DFT results

- TaTiC (space group R3m): PBE average volume per atom 13.6 Å³ per atom
- C54-titanium disilicide, at 6 gigapascals: r2SCAN average volume per atom 13.4 Å³ per atom [experiment: TiSi2 (Fddd) at ambient pressure: volume 14.14 Å³/atom (diffraction)]
- NbIn (space group P4/nmm): r2SCAN average volume per atom 20.2 Å³ per atom
- B1 scandium nitride: r2SCAN average volume per atom 11.4 Å³ per atom [experiment: volume 11.39 Å³/atom (diffraction)]
- galena (lead sulfide), +3% equibiaxial strain in (111): r2SCAN average volume per atom 27.4 Å³ per atom [experiment: unstrained PbS (Fm-3m): volume 25.86 Å³/atom (120 K, diffraction)]
- cubic Al2Ga3Sc3O12 (space group Ia-3d): PBEsol average volume per atom 10.3 Å³ per atom
- cubic rubidium sulfide, at 2 gigapascals: revPBE+D3(BJ) average volume per atom 35.7 Å³ per atom [experiment: Rb2S (Fm-3m) at ambient pressure: volume 37.31 Å³/atom (diffraction)]
- tetragonal Ti2Ba3O7 (space group I4/mmm): r2SCAN average volume per atom 14.3 Å³ per atom
- tetragonal ordered Mg0.5Zn0.5PtSn (space group I-42d): r2SCAN+rVV10 average volume per atom 19.9 Å³ per atom
- tetragonal Rh4SrSbAs2 (space group P4/mmm), spin polarisation off: r2SCAN average volume per atom 19.1 Å³ per atom
- monoclinic ordered In0.5Ga0.5S (space group P21/m): r2SCAN+rVV10 average volume per atom 23.9 Å³ per atom
- rhombohedral BiTmO3 (space group R3c): r2SCAN average volume per atom 15.3 Å³ per atom
- tetragonal Zn2CuMnSb2 (space group P-4m2): r2SCAN average volume per atom 18.2 Å³ per atom
- orthorhombic lutetium molybdate: r2SCAN average volume per atom 19.9 Å³ per atom
- W2HI2Br3 (space group C2/m): r2SCAN+U+rVV10 average volume per atom 31.2 Å³ per atom
- cubic potassium antimonide: MACE-MPA-0 (machine-learned potential) average volume per atom 37.5 Å³ per atom [experiment: volume 38.29 Å³/atom (diffraction)]